ScNpO₆H₂ [P1̄] by r²SCAN -> formation energy -2.43 eV atom⁻¹
GaInSSe₂ [P3m1] by HSE (remark: doubtful: it includes the strain energy of another functional's geometry) -> formation energy -0.52 eV atom⁻¹
iridium tin telluride (IrSnTe₄) [C2] by r²SCAN -> formation energy -0.24 eV atom⁻¹
cubic SrF₂ [Fm3̄m] by PET-MAD (a learned potential that was trained on r2SCAN), at its own relaxed structure and not DFT's -> formation energy -4.27 eV atom⁻¹; vs experiment: formation enthalpy -1217.1 kJ/mol, or -4.2048 eV/atom (cubic, 298 K)
BiP₂O₆F [P1̄] by r2SCAN+rVV10 -> formation energy -2.23 eV atom⁻¹
La2Pt4P3 [I-4m2] by r²SCAN -> formation energy -1.27 eV atom⁻¹
D024 Pd₃Zr by PET-OMAD-S (machine-learned potential) -> formation energy -0.85 eV atom⁻¹; vs experiment: formation enthalpy -337.6 kJ/mol (powder, direct synthesis calorimetry)
AgHgBr6 [P-1] by r2SCAN+rVV10 -> formation energy -0.21 eV atom⁻¹
C₁₇H₁₇N₃Zn [C2/c] by r2SCAN+rVV10 -> formation energy 0.01 eV atom⁻¹
thallium praseodymium yttrium selenide (Tl₃PrY₂Se₆) [C2/m] by r2SCAN+rVV10 -> formation energy -1.59 eV atom⁻¹
beta-CrK₂O₄ by r²SCAN -> formation energy -2.15 eV atom⁻¹; vs experiment: formation enthalpy -1403.7 kJ/mol, or -2.0783 eV/atom (298 K)
potassium indium zirconium fluoride (KInZrF₆) [P3̄1c] by r²SCAN -> formation energy -3.32 eV atom⁻¹
Heusler AlTiRu₂ by r²SCAN -> formation energy -0.83 eV atom⁻¹
gold chloride (AuCl₃) [P2₁/c] by MS2 -> formation energy -0.29 eV atom⁻¹; vs experiment: formation enthalpy -118.4 kJ/mol (298 K)
hafnium zirconium niobium sulfide (HfZr₂NbS₈) [C222] by MS1 -> formation energy -1.31 eV atom⁻¹
barium rhodium oxide (BaRh₂O₆) [P3̄1m] by r²SCAN -> formation energy -1.32 eV atom⁻¹
phase III KNO₃ by SevenNet-0 (machine-learned potential) -> formation energy -1.06 eV atom⁻¹; vs experiment: KNO3 (Pnma): formation enthalpy -494.5 kJ/mol, or -1.025 eV/atom (298.15 K, National Bureau of Standards evaluation of thermochemical measurements)
Pb2AsS [R-3m] by r2SCAN+rVV10 -> formation energy -0.26 eV atom⁻¹
Zn2In2S5 [R3m] by PBE+D3 -> formation energy -0.63 eV atom⁻¹
CSi₅ [P2/c] by GGA-PBEsol -> formation energy 0.14 eV atom⁻¹
barium lead selenide (Ba₄PbSe₅) [I4] by r2SCAN+rVV10 -> formation energy -2.04 eV atom⁻¹
RhNiAsO₆ [P3̄1c] by r2SCAN+U -> formation energy -1.13 eV atom⁻¹
PrH₂I [R3̄m] by r2SCAN+rVV10 -> formation energy -1.07 eV atom⁻¹
Ni-Al compound Ni₇Al [I4/mmm] by r²SCAN -> formation energy -0.20 eV atom⁻¹